The measured electron affinity of iodine is 295 kJ/mol.

For indium, the electron affinity is 37 kJ/mol.

For lutetium, the electron affinity is 23 kJ/mol.

Strontium has an electron affinity of 5.0 kJ/mol.